First-principles data

[MACE-MPA-0+D3(BJ) (machine-learned potential)] ScAlO3 (space group P3m1), 2D form, 4 layers: cleavage energy = 1.25 J/m²
[r2SCAN] SrTh2N2F4 (space group I4/mmm), species: H2O: energy given off on taking up H2O = 2.17 eV per molecule, mass that the first step takes up as H2O = 8.2 %
[r2SCAN] Ba4KB3N6 (space group Im-3m): energy of formation = -1.15 eV per atom
[r2SCAN+D3(BJ)] rock-salt NaBr, -2% uniaxial strain along [001]: volume = 25.2 Å³ per atom [measured: unstrained NaBr (Fm-3m): volume 26.64 Å³/atom (diffraction)]
[r2SCAN+rVV10] LuSCl (space group Pmmn), orbitals: Cl Lu S: theoretical excess of a free layer's least direct gap over its band gap = 0.00 eV, depth of a free layer's highest filled level below the vacuum's = 7.02 eV, step in the vacuum level across a free layer = 0.00 eV, theoretical excess of a free layer's band gap over the crystal's = 0.19 eV, net moment of a free layer = 0 μB per nm²
[PBE] rock-salt SrSe (space group Fm-3m): shear modulus (Hill average) = 27.15 GPa, Young's modulus (Hill average) = 66.79 GPa, elastic constant C11 = 93.14 GPa, elastic constant C12 = 15.32 GPa, elastic constant C44 = 21.26 GPa, Poisson's ratio (Hill average) = 0.230
[HSE06+D3] UO2(SeO3) (space group P21/m): theoretical band gap = 4.24 eV
[PET-OMAD-S (machine-learned potential)] Au2CuIn (space group P3m1): bulk modulus = 119 GPa
[PBEsol] white tin (Sn): lowest optical phonon at the zone centre (negative if imaginary) = 42.15 cm⁻¹
[LDA] (110) LiI surface (space group Fm-3m), 8.4 Å film: surface ionization energy = 6.03 eV [measured: LiI (Fm-3m): surface ionisation energy 7.3 eV (photoemission threshold)]
[LDA] Ni3CdZn2 (space group P4/mmm), compare: mixture: volume in LDA = 11.97 Å³ per atom, formation energy in LDA = -0.190 eV per atom
[LDA] Ti2SiGe (space group Pmmm): lowest optical phonon at the zone centre (negative if imaginary) = 93.08 cm⁻¹
[r2SCAN] Al3CaBa2Ge3 (space group P-31m): theoretical band gap = 0.00 eV
[HSE03] ZnBeSe2 (space group P3m1): theoretical band gap = 3.26 eV
[r2SCAN] AlMnPt2 (space group I4/mmm): density = 13.51 g/cm³, energy above competing phases = 27 meV/atom, cohesive energy = 5.45 eV/atom, states at Fermi level = 0.26 per eV per atom
[r2SCAN] Ni2CdIn8 (space group Cmmm): mean absorption of a small sphere in water from 700 to 1350 nm = 2.9 μm² per μm³, mean absorption of a small sphere in water from 400 to 700 nm = 12.0 μm² per μm³
[r2SCAN] RbHP2O6 (space group Cc): energy of formation = -1.80 eV per atom
[TASK] Ca5Si2N6 (space group C2/m): theoretical excess of the least direct gap over the band gap in TASK = 0.15 eV
[r2SCAN] tetragonal InTlTe2, temperature: 300, carriers: electrons, doping: 19: mobility of electrons at 300 K by AMSET along the second-best axis = 78 cm²/(V s), conductivity with 10¹⁹ electrons per cm³ at 300 K by AMSET = 546 S/cm, electrons' deformation potential = 1.2 eV
[r2SCAN] Re2Nb (space group P-3m1): lowest optical phonon at the zone centre (negative if imaginary) = 117.8 cm⁻¹
[r2SCAN+U+V (U and V by linear response)] MnCuF4 (space group I4/mcm), element: Cu: largest moment of an atom by r2SCAN+U+V = 4.42 μB
[WC] AlAs, at 2 GPa: mean electron mass = 0.30 electron masses [measured: AlAs (F-43m) at ambient pressure: electron mass 0.71 m_e (low temperature)]
[a fit to the RPA's screening (on r2SCAN's bands)] Rb2SeI2Cl4 (space group I4/m): inverse range of the screening = 1.16 Å⁻¹
[r2SCAN] PdBaGe2As (space group I4mm): density = 7.02 g/cm³, cohesive energy = 4.01 eV/atom, states at Fermi level = 0.21 per eV per atom
[r2SCAN] Bi3LaO4S2 (space group P21): energy of formation = -1.64 eV per atom
[PBE] MoCoNiCu (space group I-4m2) (remark: doubtful: it includes the strain energy of another functional's geometry): energy of formation = 0.12 eV per atom
[MEAM (force field)] cubic TiC, +1.2% biaxial strain in the (001) plane: energy relative to the unstrained cell = 5.472 meV/atom, mean in-plane stress, positive in tension = 6.599 GPa
[PBE] OsScB2 (space group Pnma): net moment = 0.00 μB per atom
[r2SCAN+rVV10] Hg (space group Fm-3m): volume = 24.7 Å³ per atom [measured: Hg (P21/c): volume 45.13 Å³/atom (diffraction)]
[rev-vdW-DF2] TlIrBr6 (space group R-3m): net moment = 0.00 μB per atom
[vdW-DF-cx] ilmenite-type TiSnO3 (space group R-3): exfoliation energy = 14.4 meV/Å²
[HSE06 with spin-orbit coupling] CdSb2Po2I4 (space group P3m1): Rashba coefficient of the valence edge in HSE06 = 3.90 eV Å, overall share of the conduction edge's spins on one axis in HSE06 = 50 %, excess of the least direct gap over the band gap with spin-orbit coupling in HSE06 = 0.01 eV, overall share of the valence edge's spins on one axis in HSE06 = 50 %, valley splitting of the valence edge in HSE06 = 0.000 meV